Compound, Symmetry, System, Theory, Remark, Bulk elastic modulus [GPa], lab value
In3AlP4, P-4m2, -, DFT-PBEsol, -, 71, -
rock-salt ScN, Fm-3m, -, DFT-PBEsol, -, 214, "bulk modulus 221 GPa (powder, synchrotron XRD in a diamond anvil cell to 53.9 GPa)"
CuIr, P4/mmm, -, DFT-PBEsol, -, 260, -
SnSi5, I-4m2, -, GFN1-xTB (tight binding), -, 81, -
rock salt lead(II) telluride, Fm-3m, -, DFT-PBEsol, -, 45, "bulk modulus 41 GPa (cubic, polycrystal, 293 K)"
Sc2SeN, P4/mmm, -, DFT-PBEsol, -, 128, -
ZnNiO2, P4/mmm, -, DFT-r2SCAN, -, 205, -
rock salt barium selenide, -, -1.5% (001) biaxial strain, DFT-PBEsol, -, 45, unstrained BaSe (Fm-3m): bulk modulus 41.5 GPa
BaAuP, P63/mmc, -, DFT-r2SCAN, -, 64, -
Ta2Si, I4/mcm, -, PET-OMAD-S (machine-learned potential), -, 192, -
Ta2AlB6, R-3m, -, PET-OMAD-S (machine-learned potential), -, 239, -
potassium pentafluoroaluminate, P4/mmm, -, r2SCAN+rVV10, -, 33, -
Li4ZnN2, Immm, non-spin-polarized, DFT-r2SCAN, -, 50, -
IrHg2, P4/mmm, -, DFT (LDA), -, 143, -
CsCl-type YCu, -, -, DFT-PBE, -, 70, "bulk modulus 70.1 GPa (single crystal, from measured single-crystal elastic constants)"
aluminum arsenide, -, -, DFT-PBEsol, -, 72, bulk modulus 78.1 GPa
LuNi4B, P6/mmm, -, DFT-PBE, -, 165, -
monoclinic rubidium tantalate, C2/m, -, DFT-r2SCAN, -, 77, -
Mn4Pd2AlBi, Cm, -, PET-OMat-S (machine-learned potential), not the ground state, 71, -
AgAl, P63/mmc, -, DFT-r2SCAN, -, 102, -
elemental silver, -, -, DFT-PBE, -, 93, "bulk modulus 101 GPa (fcc, 298 K)"
rock salt scandium antimonide, Fm-3m, -, DFT-PBEsol, -, 72, bulk modulus 58 GPa
SrCa3, Pm-3m, -, DFT-PBEsol, -, 16, -
calcium ferrite, P-6, -, r2SCAN+U, -, 172, CaFe2O4 (Pnma): bulk modulus 181 GPa (synchrotron powder diffraction in a diamond anvil cell)
SnGeSi4, I-4m2, -, DFT (LDA), -, 82, -
trigonal magnesium arsenide, -, -, PET-OMAD-S (machine-learned potential), -, 54, -
Sr2NiSiO5, P4/mmm, -, DFT-r2SCAN, -, 180, -
silicon, -, pressurized to 6 GPa, DFT-PBEsol, -, 118, Si (Fd-3m) at ambient pressure: bulk modulus 98.8 GPa (300 K)
Sc2BiSb, P4/mmm, -, PET-OMAD-S (machine-learned potential), -, 68, -
Ca4S3O, Pm-3m, -, DFT-PBE, -, 63, -
IrPtCu2Zn4, P4/mmm, -, DFT-r2SCAN, -, 172, -
Zr5C4O, C2/m, -, DFT-r2SCAN, -, 225, -